Computed values

1. PdF2 (space group P21/c): r²SCAN volume 15.1 A^3/atom [expt.: PdF2 (P42/mnm): volume = 13.87 Å³/atom (diffraction)]
2. Sn2CuAs3 (space group Cc, monoclinic): optB86b-vdW volume 25.9 A^3/atom
3. AlZnSbTe (space group R3m, rhombohedral): r²SCAN volume 29.5 A^3/atom
4. In2Cs8O7 (space group P2_1/c, monoclinic): r2SCAN+rVV10 volume 25.7 A^3/atom
5. ordered GaAs0.4Sb0.6 (space group I-4m2, tetragonal), +0.8% strain applied along the [110] axis: HSE volume 26.5 A^3/atom
6. Zr3Co3Zn2Hg (space group Amm2): GGA-PBEsol volume 15.5 A^3/atom
7. diopside (MgCaSi2O6) (space group C2/c, monoclinic): r²SCAN volume 11.0 A^3/atom [expt.: volume = 10.96 Å³/atom (297 K, diffraction)]
8. Ag2SrGeS3Se (space group P2, monoclinic): GGA-PBEsol volume 22.5 A^3/atom